Ca2HfVO6 (calcium hafnium vanadium oxide) (P2_1/c) was studied in r2SCAN+U, where its Curie temperature equals 20 K, its mean-field ordering temperature equals 28 K, its Weiss temperature equals 28 K, its magnon bandwidth W equals 31 meV, its spin wave stiffness D equals 54 meV Å² and its micromagnetic exchange constant equals 0.19 pJ/m.
Within DFT (r2SCAN), K4BeP2 (R-3m) is found to have an average volume per atom of 32.2 Å³ per atom. In experiments on it, the volume is 32.36 Å³/atom (diffraction).
Within HSE12s, Sc4InSeS2 (P2/m) is found to have a theoretical band gap Eg of 0.00 eV.
A (100)-oriented surface of Sc5SnTe5 (scandium tin telluride) (C2/m) (18.4 Å thick) was studied in DFT-PBEsol, where its surface energy per unit area equals 1.08 J m-2.
Within hybrid DFT (HSE06), ScGeNO2 (I212121) (on the lattice of ScHfNO2) is found to have a mean nearest-neighbor separation of 2.075 Å and a mean bond length between the Ge site and its 6 nearest neighbours of 2.083 Å.
Zn2AlBiO6 (zinc aluminum bismuth oxide) (R3) (-3% (11-20) biaxial strain, out-of-plane dimension fixed) was studied in DFT-PBEsol (remark: doubtful), where its ε∞ (isotropic average) equals 5.641 and its static refractive index n(0) averaged over directions equals 2.375.
Within r2SCAN+U, Ba2LaWO6 (barium lanthanum tungsten oxide) (P2_1/c) is found to have an electron effective mass at 5° from the normal to the ab plane of 8.0 m_e and an electron effective mass perpendicular to that direction of 0.68 m_e.
C6H9N5Pd (P-1) was studied in HSE06+D3(BJ), where its me* equals 4.65 m_e.
La2CoIrO6 (P21/c) was studied in r2SCAN+U, where its rms vibrational amplitude of lanthanum along a single axis at T = 0 K equals 0.034 Å, its rms vibrational amplitude of cobalt along a single axis at T = 0 K equals 0.040 Å, its rms vibrational amplitude of iridium along a single axis at T = 0 K equals 0.026 Å and its rms vibrational amplitude of oxygen along a single axis at T = 0 K equals 0.058 Å.
Sr5LaTe6 (strontium lanthanum telluride) (C2/m) was studied in r2SCAN+rVV10, where its G-modulus equals 24.4 GPa, its Young's modulus of elasticity equals 60.8 GPa, its Poisson's ratio equals 0.25, its calculated density equals 5.14 g/cm3, its bulk modulus (K) equals 40.2 GPa and its universal elastic anisotropy (AU) equals 1.5.
Within DFT (r2SCAN), hafnium pyrophosphate (HfP2O7) (P2_1/c) is found to have an ion-clamped dielectric constant of 2.68, a lowest zone-centre optical mode frequency of 58 cm-1 and a maximum phonon frequency ω_max at Γ (with NAC) of 1278 cm-1.
Within r2SCAN with HSE06 band edges, a substitutional O impurity at the N site in Mg2AsN3 (Cmc2_1) (8b site (0.15, 0.19, 0.41)) is found to have a zero-phonon line (ZPL) for hole capture at q = -1 of 2.93 eV, a lattice relaxation energy for hole capture by the -1 charge state of 1.04 eV, a mean phonon energy ħω for hole capture at q = -1 of 56 meV, a S (Huang–Rhys, lower bound) for h⁺ capture at q = -1 of 18.5, a crossing-point barrier for nonradiative multiphonon hole capture by the center in charge state -1 of 0.86 eV and an Eem (radiative h⁺ capture, initial charge -1) of 1.90 eV.
Within r2SCAN+rVV10, C10H14MnN4O8 (P-1) is found to have a net spin moment of 0.14 μ_B/atom.
Within r2SCAN+D4, Sb4Cl13F7 (P1) is found to have a net spin moment of 0.00 μ_B/atom.
Y8BTe3Se3 (R-3m) was studied in r2SCAN+rVV10, where its wavelength of the dip in reflectivity equals 400 nm and its R at the reflectance dip equals 22 %.
Within DFT (r2SCAN), CaAlO(BO3) (Ccc2) is found to have a phonon cut-off frequency ν_max of 1398 cm-1, a highest zone-centre LO frequency of 1389 cm-1, a first moment of the normalized phonon density of states of 516 cm-1, a Debye temp. (from avg. phonon frequency) of 990 K, a largest phonon band gap of 233 cm-1 and a zero-point energy (ZPE) of 96.0 meV per atom.